{"compound": "In2Se", "space_group": "P-3m1, no. 164", "method": "DFT-PBEsol", "bulk modulus K [GPa]": 37}
{"compound": "V2Al", "space_group": "I4/mmm", "method": "PET-OMat-S (machine-learned potential)", "bulk modulus K [GPa]": 149}
{"compound": "ZrAuAl", "space_group": "Imma, no. 74", "method": "EAM (force field)", "bulk modulus K [GPa]": 124}
{"compound": "NbO2", "space_group": "C2/m, no. 12", "method": "MACE-MPA-0 (machine-learned potential)", "bulk modulus K [GPa]": 163, "expt.": "NbO2 (distorted rutile (alpha), I41/a): bulk modulus = 230 GPa (powder, equation of state from x-ray diffraction)"}
{"compound": "Mg3HgTe4", "space_group": "P-43m, no. 215", "method": "r2SCAN+rVV10", "bulk modulus K [GPa]": 40}
{"compound": "LiSmO2", "space_group": "P2_1/c, no. 14", "method": "DFT (r2SCAN)", "bulk modulus K [GPa]": 121}
{"compound": "TaCuAl", "space_group": "Amm2", "method": "DFT (r2SCAN)", "bulk modulus K [GPa]": 184}
{"compound": "YNi9Zn2", "space_group": "P4/mbm, no. 127", "method": "DFT (r2SCAN)", "bulk modulus K [GPa]": 164}